Calculated properties

r2SCAN+U predicts that PbNi(SO4)2 in C2/m has a conduction-band density-of-states effective mass of 8.0 m₀, an effective conduction band density of states (300 K) of 5.7e+20 per cm³, a spacing of the two lowest conduction bands in the spin channel of the CBM of 0.04 eV, a hole effective mass m$_p$* of 4.6 m₀, a hole density-of-states effective mass of 5.0 m₀ and a N$_v$ at 300 K of 2.8e+20 per cm³.
r2SCAN+rVV10 predicts that a film of β-Ta$_2$N(0001) on hexagonal BN(0001) has a minimum distance across the interface d$_{min}$ of 2.23 Å and an interface dipole potential of 1.31 eV.
Eliashberg theory (on r2SCAN's linear response, with PBEsol's spin-orbit correction) predicts that LuZrCdTl5 in P4/mmm (spin-orbit: if heavy) has a T$_c$ from the isotropic Eliashberg equations using r2SCAN with any SOC correction applied of 1.1 K, a T$_c$ (anisotropic Eliashberg, r2SCAN, any SOC correction included) of 1.1 K, a λ$_{ep}$ (r2SCAN, with any SOC correction) of 0.58, an Allen-Dynes logarithmic average frequency ω$_{ln}$ (r2SCAN, any SOC correction included) of 7.7 meV, a γ (r2SCAN, with SOC correction if any) of 13.46 mJ/(mol K²) and a defect-free London length λ$_L$ calculated with r2SCAN, including the spin-orbit correction if any of 57 nm.
r²SCAN gives Mg$_2$Pd$_5$Au$_5$ in C2/m, No. 12 (remark: metallic, and in good metals electrons carry most of the heat) a K/G of 3.10, a compressional wave velocity of 3.97 km/s, a v$_t$ of 1.89 km/s, an average sound velocity of 2.12 km/s, a Debye characteristic temperature of 250 K and a κ$_{min}$ of 0.68 W/m·K.
r2SCAN+rVV10 gives the (10-14) surface of TlAg2IO6 in R-3 a surface energy σ of 0.9 J/m².
DD-r2SCANH gives MgZn$_2$O$_3$ in Cc, No. 9 a computed energy gap of 4.5 eV. Measurements on MgZn2O3 (alloy, P63mc) find a band gap of 3.99 eV (film, optical transmission).
TASK predicts that TiSnPtS$_6$ in R3, No. 146 has a computed minimum direct band gap of 1.351 eV.
r2SCAN+rVV10 predicts that a (211) slab of TaZn$_2$ in Fd-3m, No. 227 has a surface energy σ of 2.5 J/m².
r²SCAN predicts that Cs$_2$AmTe$_3$O$_{12}$ in R-3m, No. 166 has a splitting between the top valence band and the next same-spin band of 0.00 eV.
r²SCAN gives CuSiP$_2$ in I-42d, No. 122 an average QTAIM atomic volume of Cu of 13.8 Å³, an average QTAIM atomic volume of Si of 9.3 Å³ and an average QTAIM atomic volume of P of 23.9 Å³.
r2SCAN+DMFT at 600 K with a fixed double counting, paramagnetic gives Li$_7$CrN$_4$ in P-43m, No. 215 (double counting: fixed, bands: r2scan, kelvin: 600) a DMFT gap in the paramagnetic phase of 0.0 eV, a max. long-lived local moment m$_z$ (DMFT, PM phase) of 0.85 Bohr magnetons and a largest DMFT instantaneous on-site magnetic moment (z component) of 1.88 Bohr magnetons.
r²SCAN gives MgPd$_3$As in C2/m, No. 12 an interband part of Im ε(ω) at a photon energy of 3 eV of 11 and an interband part of Im ε(ω) at a photon energy of 5 eV of 5.8.
r2SCAN+rVV10 gives CuSbSe2 in Pm an electric field gradient V$_{zz}$ at Cu of 8.13 ×10²¹ V/m², an electric field gradient asymmetry η at the copper nucleus of 0.29, a magnitude of the Cu quadrupole coupling constant of 43.2 MHz, a highest NQR transition frequency for Cu of 21.9 MHz, an electric field gradient V$_{zz}$ at Sb of -20.8 ×10²¹ V/m² and an electric field gradient asymmetry η at the antimony nucleus of 0.25.
HSE06 predicts that the Al 2p3/2 photoelectron line of β-Mn-type Mo$_3$Al$_2$C has a binding energy below the Fermi energy of 72.63 eV.
r2SCAN+rVV10 gives KLiZn2Cl6 in C2/c an energy above the hull (EAH) of 45 meV/atom, an E$_{coh}$ of 3.09 eV/atom and a crystal density of 2.50 g/cc.
r2SCAN+rVV10 with HSE06 band edges predicts that tetragonal Sr$_3$Ti$_2$O$_7$(001) covered by hexagonal AuSn(10-10) (remark: this method failed a lab check: a barrier's change between two metals on one substrate) has a Schottky barrier height for electrons of 0.34 eV and a Schottky barrier height for holes of 3.11 eV.
HSE06 + SOC gives p-type conduction in spinel MgRh$_2$O$_4$ in Fd-3m, No. 227 a thermopower at 300 K for a doping level of 1e+18 cm⁻³ of 759 uV/K, a thermopower at 300 K for a doping level of 1e+19 cm⁻³ of 561 uV/K, a thermopower at 300 K for a doping level of 1e+20 cm⁻³ of 364 uV/K and a thermopower at 300 K for a doping level of 1e+21 cm⁻³ of 175 uV/K.
r2SCAN+U predicts that LaCrF7 in P21/c has an elastic stiffness C11 of 87.3 GPa, an elastic stiffness C12 of 25.7 GPa, an elastic stiffness C13 of 37.9 GPa, an elastic stiffness C22 of 45.1 GPa, an elastic stiffness C23 of 27.9 GPa and an elastic stiffness C33 of 70.2 GPa.
HSE06 gives RuRh2Pt in I-4m2 a computed energy gap of 0.0 eV.
r²SCAN predicts that LaIn in Cmcm, No. 63 has a L* of 78, an a* (CIELAB colour) of -4, a CIELAB b* of 7 and a C* of 8.
r²SCAN predicts that GaGeO$_3$ in P-31m, No. 162 has a 4p orbital population per Ge atom (occupied states) of 1.3, a VBM-referenced center of mass of the occupied Ge 4p partial DOS of -4.03 eV, a 2p orbital population per O atom (occupied states) of 5.0 and a VBM-referenced center of mass of the occupied O 2p partial DOS of -2.93 eV.
SCAN gives CuGaSe$_2$ in R-3m, No. 166 a computed minimum direct band gap of 0.737 eV. Experimentally, CuGaSe2 (chalcopyrite, I-42d) has a band gap of 1.67 eV (direct).
PET-OMat-S (machine-learned potential) gives Mn$_2$FePtNi$_6$Pd$_2$ in P1, No. 1 a VRH shear modulus G of 83.05 GPa, a polycrystalline Young's modulus (Hill) of 214.6 GPa, a maximum zone-centre vibrational frequency of the computational cell of 281.2 cm-1, an enthalpy of mixing ΔH$_{mix}$ from the Cm end members Mn$_2$FePtNi$_8$ and Mn$_2$FePtPd$_8$ of 32.30 meV/atom, a Poisson's ratio (Voigt–Reuss–Hill average) of 0.292 and a longitudinal wave speed c$_L$ in a polycrystal of 5.263 km/s.
r2SCAN+rVV10 gives C$_5$H$_5$ClN$_4$ in Cmce, No. 64 a m$_e$*[001] of 2.4 m₀, an electron effective mass along [100] of 2.9 m₀ and an electron effective mass along b of 8.8 m₀.